Calculated properties

When NiGa2O4 (R3m) is calculated with r²SCAN+U, the nearest neighbours (Ga–O) is 1.89 Å and the nearest neighbours (Ni–O) is 1.94 Å.

We ran r²SCAN+U on Sr2CrUO6 (P21/c, No. 14) and found that its mean Bader basin volume (Sr) is 16.3 Å³, its mean Bader basin volume (Cr) is 7.8 Å³, its mean Bader basin volume (U) is 14.7 Å³ and its mean Bader basin volume (O) is 13.4 Å³.

We ran DFT-PBEsol on Fe8Co (I4/mmm, No. 139) and found that its resistivity at 300 K (a) is 7.2 μΩ cm and its resistivity at 300 K (c) is 7.0 μΩ cm.

When Ga2Al2B3N7 (R3m, No. 160) is calculated with DFT-PBEsol, the volume is 8.7 Å³/atom.

We ran DFT-r2SCAN on Hf3Fe (Pnma) and found that its density is 12.79 g/cm³, its mean distance to the nearest neighbour is 2.486 Å, its lattice constant a is 6.111 Å, its lattice constant b is 8.879 Å and its lattice constant c is 5.658 Å.

When the (001) surface of ErB2C2 (P4/mbm, No. 127) is calculated with DFT-r2SCAN, the surface energy is 1.81 J/m2.

We ran DFT-r2SCAN on Sc2IrAl3 (P63/mmc, No. 194) and found that its bulk modulus is 130 GPa.

When FePt3 (I4/mmm) is calculated with DFT-PBEsol (remark: not the ground state), the density of states within about 0.4 eV of the Fermi level is 1.186 states/eV per atom, the largest spin moment on one atom is 3.085 μB, the magnetocrystalline anisotropy per volume (positive for an easy axis) is 2.828 MJ/m³ and the orbital moment of the most magnetic element is 0.102 μB. Experiment gives FePt3 (Pm-3m) an ordered moment of 3.3 μB (for Fe, in the phase with alternating ferromagnetic (110) sheets, on a bulk sample). Experiment gives FePt3 (chemically disordered, Fm-3m) a magnetic anisotropy constant of 0.006 MJ/m³ (film, uniaxial Ku, disordered by ion irradiation).

When electrons in BaAgAuSiTe4 (C2) is calculated with HSE06+SOC, the highest power factor over relaxation time (with a coefficient of at least 100 microvolt per K, 900 K) is 15 ×10¹⁰ W/(m K² s).

When O vacancy in Sr2SmSbO6 (P21/c) (site 4e at 0.18 0.03 0.27) is calculated with r²SCAN with HSE06 band edges (remark: further charges may be stable), the emission width at 300 K (electron capture at charge +2) is 0.71 eV.

We ran DFT-r2SCAN on YRhGa (Pnma, No. 62) and found that its highest phonon frequency is 208 cm-1, its mean phonon frequency is 134 cm-1, its Debye temperature of the mean phonon frequency is 257 K, its widest phonon gap is 0 cm-1, its zero point energy is 25.0 meV/atom and its isochoric specific heat at 298 K is 0.275 J/(g K).

When CaSbTe2F (P4/nmm, No. 129) is calculated with r²SCAN+rVV10, the interband ε2 (0.5 eV) is 42, the interband ε2 (0.75 eV) is 116, the interband ε2 (1 eV) is 37, the interband ε2 (1.25 eV) is 18, the interband ε2 (1.5 eV) is 9.2 and the interband ε2 (2 eV) is 7.9.